Calculated properties

Al₂W₃O₁₂ (aluminum tungstate) (R32) by DFT (r2SCAN) => net spin moment 0.00 μ_B/atom
FeNi₅Li₃O₉ (C2/m) by r²SCAN+U (remark: the magnetic order is undecided) => net spin moment 0.50 μ_B/atom
Pd₃K₂Ge (R3̄m) by DFT (r2SCAN) => net spin moment 0.00 μ_B/atom
defect chalcopyrite Al₂HgS₄ by DFT (r2SCAN) => electron DOS mass 0.29 m_e, minimum directional electron effective mass 0.25 m_e, effective electron mass m_n* in the direction of largest mass 0.44 m_e, energy separation to the next conduction band at the CBM 1.53 eV, DOS effective mass m_d* for holes 6.56 m_e, hole effective mass in the lightest direction 2.28 m_e
RbBa(CO3)F (P-6m2) by DFT (r2SCAN) => net spin moment 0.00 μ_B/atom
CoZr₆Sb₂ (P6̄2m) by DFT (r2SCAN) => formation energy -0.61 eV per atom
3R-calcium disilicide, +2.4% uniaxial strain along [1-100], other dimensions held by DFT (LDA) => DOS within ~0.2 eV of E_F 0.250 states/eV per atom, average v_F 4.163 10⁵ m/s
AlOCl (aluminum oxychloride) (Pmmn) by DFT (r2SCAN) => calculated bandgap 6.68 eV
Sc₂Fe₃CoO₉ (Cm) by r²SCAN+U => net spin moment 0.07 μ_B/atom
C15 Mo₂Zr by PET-OMAD-S (machine-learned potential) => average volume per atom 17.8 A^3/atom [measured: volume = 17.92 Å³/atom (diffraction)]
Al₇LiSi₂N₁₀ (P2₁) by DFT (r2SCAN) => net spin moment 0.00 μ_B/atom
MgTl₂Si₃Se₈ (C2/c) by r²SCAN+rVV10 => pressure derivative of the average refractive index (dn/dP) 87.89 10⁻³ per GPa, maximum stress-optic constant C 68.44 per TPa, maximum M_2 (longitudinal acoustic mode) 519.95 10⁻¹⁵ s³/kg, highest value of the Brillouin figure n⁷p²/(ρv) 2628 10⁻⁹ m² s/kg